Computed values

Formula & Space group & System & experimental value & Method & Volume [Å³/atom] \\
\hline
ErHoSe$_{4}$Tl$_{2}$ & P2/m & - & - & r2SCAN+rVV10 & 28.0 \\
AlInP$_{2}$ & Pmn2$_{1}$ & - & - & r2SCAN & 22.9 \\
Sr4Sb3AsH4 & Cm & - & - & r2SCAN & 25.5 \\
RhSiZr$_{2}$ & Amm2 & - & - & r2SCAN & 18.3 \\
P$_{2}$YZr & P4/mmm & - & - & PBEsol & 19.7 \\
Au$_{4}$Ca$_{5}$In & P4/mmm & - & - & r2SCAN & 24.6 \\
HgPd & P6$_{3}$/mmc & - & HgPd (P4/mmm): volume 16.95 Å³/atom (diffraction) & r2SCAN & 18.3 \\
Pd$_{12}$TaTiV$_{2}$ & I4/mmm & - & - & MACE-MPA-0 (machine-learned potential) & 15.2 \\
Cs2BiGaBr6 & I4/m & - & - & r2SCAN+rVV10 & 37.1 \\
Sc5MgAg6 & Immm & - & - & r2SCAN & 19.6 \\
ScZr2Sn2 & P4/mbm & - & - & r2SCAN & 23.1 \\
NaTaOCl4 & C2 & -2.4% biaxial strain in the (100) plane & - & HSE06+D3(BJ) & 21.1 \\